DFT results

crystal & space group & system & experiment & method & remark & result \\
\hline
BaMgAgBi2 & I-4m2 & - & - & r²SCAN+rVV10 & - & C11 62.5 GPa; C12 28.5 GPa; C13 36.5 GPa; C33 55.7 GPa; C44 11.4 GPa; C66 16.1 GPa \\
W2CoCu & Pmm2 & - & - & r²SCAN+rVV10 & - & heat of formation 0.30 eV per atom \\
AuMgPt2 & P4/mmm, no. 123 & - & - & DFT (r2SCAN) & - & rigidity modulus 63.1 GPa; elastic modulus 169 GPa; Poisson ratio (ν) 0.34; density ρ 16.1 g/cm³; bulk modulus 176 GPa; elastic anisotropy index Aᵁ 0.72 \\
Fe17Ni12 & I-43m & - & - & DFT (r2SCAN) & - & local magnetic moment on Ni 0.87 Bohr magnetons \\
amorphous HfO2 & - & Pt on Hf's site & - & hybrid DFT (HSE06) & this method missed its lab check; a learned potential made the glass & trap level σ over sites (vertical transition +1 → 0, energies from Ev) 0.39 eV; trap level σ over sites (vertical transition 0 → +1, energies from Ev) 0.14 eV; trap level σ over sites (vertical transition 0 → -1, energies from Ev) 0.28 eV; trap level σ over sites (vertical transition -1 → 0, energies from Ev) 0.49 eV; trap level σ over sites (vertical transition -1 → -2, energies from Ev) 0.60 eV; trap level σ over sites (vertical transition -2 → -1, energies from Ev) 0.28 eV \\
NiGe & P213 & -2% uniaxial strain along [111] & unstrained NiGe (Pnma): volume 13.40 Å³/atom (diffraction) & DFT (r2SCAN) & - & volume per atom 12.7 A^3/atom \\
HoLu2N3 & P-3m1, no. 164 & - & - & DFT (r2SCAN) & 4f levels left out & E_hull 3 meV atom⁻¹; density ρ 11.32 g/cm³ \\
Cd2O17P6 & P21/c, no. 14 & S dopant on an O site, 4e Wyckoff site, (x, y, z) = (0.45, 0.64, 0.58) & - & r²SCAN with HSE06 band edges & By its imaginary polar vibration the perfect crystal would distort at 0 K, and these numbers are for the undistorted form & (2+/+) defect level above the top of the valence band 1.23 eV; (2+/+) defect level below the bottom of the conduction band 5.22 eV; (+/0) defect level above the top of the valence band 1.31 eV; (+/0) defect level below the bottom of the conduction band 5.14 eV \\
AgS3Ta & Cmcm, no. 63 & - & - & DFT (r2SCAN) & - & DOS at EF with SOC 0.011 per eV per atom \\
CaYRhGe2 & C2/m & - & - & DFT (r2SCAN) & - & ε2^inter(0.5 eV) 25; ε2^inter(0.75 eV) 23; ε2^inter(1 eV) 22; ε2^inter(1.25 eV) 20; ε2^inter(1.5 eV) 18; ε2^inter(2 eV) 16 \\
Ca7Ge6 & Pnma & - & - & DFT (r2SCAN) & - & bulk modulus 45.6 GPa \\
AsIn6P4Sb & P3m1, no. 156 & Si dopant on an As site, 1-in-4 replacement & - & DFT (r2SCAN) & doubtful & substitution energy 1.28 eV \\
AlHfZn2(112) surface & P4/mmm, no. 123 & - & - & DFT (PBEsol) & - & work function 4.11 eV \\
C10H8HgI2N2S2 & C2/c, no. 15 & - & - & r²SCAN+rVV10 & - & E_hull 251 meV atom⁻¹; cohesive energy Ec 4.61 eV per atom; density ρ 2.92 g/cm³; formation energy with SOC -0.007 eV per atom \\
CaRhSn & Pnma, no. 62 & - & - & DFT (r2SCAN) & - & compression modulus 84 GPa \\
Ba3CdO4 & Cmmm, no. 65 & at the lattice parameters of Ba3SrO4 & - & r²SCAN+D3(BJ) & - & lowest zone-centre optic mode frequency (negative when imaginary) -129.5 cm⁻¹; mean high-frequency relative permittivity 4.478; n_avg (long-wavelength limit, mean over directions) 2.116 \\
Cl6CsTl2V & R-3, no. 148 & - & - & r²SCAN+U+rVV10 & - & effective DOS Nv (T = 300 K) 5.1e+20 cm⁻³; VB1–VB2 splitting in the spin channel of the VBM 0.00 eV; separation of the valence-band edges of the two spin channels 0.62 eV \\
Br7Mg2Tl3 & Cmmm, no. 65 & - & - & r²SCAN shifted to the HSE06 gap with spin–orbit coupling & - & direct absorption onset at α = 1 μm⁻¹ 3.93 eV; theoretical offset of the absorption onset above the band gap 0.35 eV; direct absorption onset at α = 10 μm⁻¹ 4.30 eV; direct absorption coefficient at 589 nm 0.00 per μm; maximum theoretical PV efficiency for a 0.5-micrometer-thick absorber (direct absorption only) 0.1 % \\
BaLaO6SrW & P-1, no. 2 & - & - & r²SCAN+U shifted to the HSE06 gap & - & theoretical offset of the absorption onset above the band gap 0.48 eV; direct absorption onset at α = 10 μm⁻¹ 1.72 eV; direct absorption coefficient at 589 nm 0.61 per μm; maximum theoretical PV efficiency for a 0.5-micrometer-thick absorber (direct absorption only) 12.8 % \\
Mn2Pd8Si & Immm, no. 71 & - & - & DFT (r2SCAN) & - & Fermi-level density of states 0.29 per eV per atom \\
Mg2GeO4 & Pnma & interstitial O & - & r²SCAN with HSE06 band edges & - & (2+/+) defect level below the bottom of the conduction band 5.35 eV; (+/0) defect level above the top of the valence band 1.23 eV; (+/0) defect level below the bottom of the conduction band 4.24 eV; (0/2-) defect level above the top of the valence band 3.79 eV; (0/2-) defect level below the bottom of the conduction band 1.68 eV \\
AuF6Ni & R-3, no. 148 & - & - & r²SCAN+U & - & E_hull 48 meV atom⁻¹; density ρ 6.12 g/cm³; formation energy with SOC -1.535 eV per atom \\
AgBe4LiNa2Sb4 & C2/m, no. 12 & - & - & DFT (PBEsol) & - & hole effective mass (harmonic mean over directions) 0.377 m₀; shear modulus (VRH average) 22.00 GPa; aggregate Young's modulus Y (VRH) 55.80 GPa; highest zone-center phonon frequency of the computed cell 496.4 cm⁻¹; Poisson's ratio (Hill) 0.268; polycrystalline longitudinal elastic wave velocity vl 3.823 km/s \\
CrIrSiV & F-43m, no. 216 & - & - & DFT (r2SCAN) & - & real permittivity ε′ at 633 nm 18; imaginary part of the relative permittivity at 633 nm 48 \\